Crystal  Symmetry  Case  Method  Remark  Result  expt.
α-cristobalite-like CO2  -  -  GGA-PBEsol  -  lowest optical phonon at the zone centre (negative if imaginary) 159.3 cm⁻¹; mean electronic relative permittivity 3.309; long-wavelength refractive index (mean over directions) 1.819; birefringence (extraordinary less ordinary index) 0.004  CO2 (solid, Pa-3): refractive index 1.41 (at 589 nm)
monoclinic ordered WSe0.5S1.5  Pm  -  r²SCAN+rVV10 shifted to the HSE06 gap  -  refractive index at long wavelengths 3.33; electronic permittivity 11.1; refractive index at 589 nm 3.94; birefringence at long wavelengths 0.686; birefringence at 589 nm 1.286; onset of direct absorption at 1 per μm 2.22 eV  -
tetragonal ordered Ta0.5Nb0.5W(110)  P4/mmm  d_slab = 4.5 Å  r²SCAN+SOC  -  calculated band gap 0.0 eV  -
orthorhombic InMg2N4P  Pmn21  temperature: 300 K  r²SCAN  -  frequency below which heat is carried in 100 nm grains (50%) 106 cm-1; frequency below which heat is carried in 100 nm grains (90%) 314 cm-1  -
CaV2O5  Pmmn  -  r²SCAN+U  -  gain of a spin spiral over the lowest collinear order 0.4 meV per magnetic atom  -
LaCuSb2  P4/nmm  -  r²SCAN+rVV10  -  vibrational free energy (50 K) 20 meV/atom; vibrational free energy (100 K) 13 meV/atom; vibrational free energy (200 K) -14 meV/atom; vibrational free energy (298 K) -53 meV/atom; vibrational free energy (600 K) -217 meV/atom; vibrational free energy (1000 K) -495 meV/atom  -
Ca2RhPd3As4  P-4m2  -  r²SCAN  -  states at the Fermi level 0.57 per eV per atom  -
Yb4Al6PoO12  I-43m  -  r²SCAN  -  electrons per atom (filled shells, Yb 5d) 0.9; band centre from the valence band top (filled shells, Yb 5d) -5.79 eV; electrons per atom (filled shells, Yb 4f) 13.9; band centre from the valence band top (filled shells, Yb 4f) -0.09 eV; electrons per atom (filled shells, Al 3p) 0.7; band centre from the valence band top (filled shells, Al 3p) -7.59 eV  -
tetragonal Ba2Lu2O5  P4/mmm  (001) in-plane biaxial strain of +3%  r²SCAN  without LO-TO splitting  highest zone-center phonon 746 cm⁻¹  -
orthorhombic As3Ca3Ga  Pnma  temperature: 600 K  r²SCAN  -  median speed (heat carriers along the worst direction) 2.0 km/s; median lifetime (heat carriers along the worst direction) 4.2 ps  -
monoclinic C12H18O2S  C2  -  r²SCAN+rVV10  -  hole mass (along b) 25 m_e; hole mass (at 7° from [10−1]) 28 m_e  -
trigonal AlCNSi  P3m1  Be substituting for Al (Be_Al)  a hydrogen-like model (on r²SCAN+rVV10's band mass)  a hydrogen-like estimate  dopant acceptor level above the valence-band top 0.16 eV; defect's deepest level, from the nearer band edge 0.16 eV  -
tetragonal AuPd6V  P4/mmm  -  r²SCAN  -  resistivity times mean free path along worst axis 19.9 ×10⁻¹⁶ Ω m²  -
C12H13NO2  P21  -  r²SCAN+rVV10  -  electrons per atom (filled shells, N 2p) 3.6; band centre from the valence band top (filled shells, N 2p) -4.45 eV  -
Ag2Zr(SeO3)2F2  Cmce  -  HSE  -  calculated least direct gap 3.75 eV; calculated band gap with spin-orbit coupling 3.71 eV  band gap 3.12 eV (powder, 295 K, diffuse reflectance)
Pd3Bi  Pmmn  -  r²SCAN  -  absorption of a small sphere in water (400 to 700 nm) 17 μm²/μm³; absorption of a small sphere in water (700 to 1350 nm) 4.8 μm²/μm³  -